DFT results

r²SCAN run on AgNiF₃ in R-3, no. 148 finished: ρ = 5.55 g/cm^3, decomposition energy (negative if stable) = 33 meV per atom, E_coh = 3.83 eV per atom
r²SCAN run on K₄CdAs₂ in R-3m, no. 166 finished: V/N = 38.4 Å^3/atom [experiment: volume 38.42 Å³/atom (diffraction)]
PBE+D3(BJ) run on NaCl-type barium sulfide finished: V/N = 32.5 Å^3/atom [experiment: volume 32.58 Å³/atom (diffraction)]
r2SCAN+rVV10 run on Hg4H2ClF2 in P-1 finished: smallest eigenvalue of the plasma frequency tensor = 0.30 eV, α_sol (flat surface) = 55 %, localized surface plasmon resonance quality factor −ε1/ε2 at 633 nm = 1.39, reflectance R at λ = 633 nm = 43 %